DFT results

1. ScAlO3 (scandium aluminate) (R32): HSE06 calculated E_gap 6.3 eV
2. CdHgSe2 (R3m): HSE06 calculated E_gap 0.3 eV
3. BaZrO3 (BZO) (Imma): HSE06 calculated E_gap 4.7 eV; vs observed: BaZrO3 (perovskite, Pm-3m): band gap = 5.0 eV (powder, optical spectroscopy)
4. BaCu2SnSe4 (BCTSe) (Ama2): DD-r2SCANH with spin-orbit coupling calculated E_gap 1.5 eV; vs observed: band gap = 1.72 eV (powder)
5. NaMgF3 (sodium magnesium fluoride) (R3c): HSE06 calculated E_gap 9.2 eV
6. PbY2Te4 (P2/m): G0W0 with spin-orbit coupling calculated E_gap 1.7 eV
7. Li5GaO4 (pentalithium gallate) (Pmmn): HSE06 calculated E_gap 5.8 eV
8. double perovskite Ba2InO6Sb: HSE06 calculated E_gap 2.7 eV
9. defect chalcopyrite mercury indium selenide: HSE06 calculated E_gap 1.5 eV; vs observed: band gap = 1.58 eV (experimental column of Table 2)
10. Ta2VNbC2 (P3m1): PBEsol calculated E_gap 0.0 eV
11. MgB2C2 (Pbcn): HSE06 calculated E_gap 1.7 eV
12. SbOBr (antimony oxybromide) (Pnma): HSE06 calculated E_gap 3.5 eV
13. ordered Ge0.2Si0.8C (R3m): HSE06 calculated E_gap 2.6 eV
14. Al2HgS4 (Fd-3m): GW (G0W0 from r2SCAN) calculated E_gap 2.7 eV
15. CsSb4O6Cl (P6/mmm): r2SCAN+rVV10 calculated E_gap 3.3 eV
16. rock salt magnesium selenide, uniaxial strain ∥ [110]: +3%, transverse dimensions constant: PBE calculated E_gap 1.5 eV; vs observed: unstrained MgSe (zincblende, F-43m): band gap = 4.0 eV
17. tetragonal perovskite lead titanium oxide, pressure: 4 GPa: TASK calculated E_gap 2.4 eV
18. FI2KO5 (Pc): r2SCAN+rVV10 calculated E_gap 3.5 eV
19. AgK2S4V (Fddd), start: r²SCAN: GW (G0W0 from r2SCAN) calculated E_gap 2.7 eV
20. KNiP2Rb (Cmcm): HSE06 calculated E_gap 1.9 eV
21. Ba2Pb (P4/nmm): PBE calculated E_gap 0.0 eV
22. ZnGe2Se3 (R3m): HSE06 calculated E_gap 1.4 eV
23. NiRu (P4/mmm): r2SCAN calculated E_gap 0.0 eV
24. Sr5Ti2O9 (I4/mmm): HSE06 calculated E_gap 3.5 eV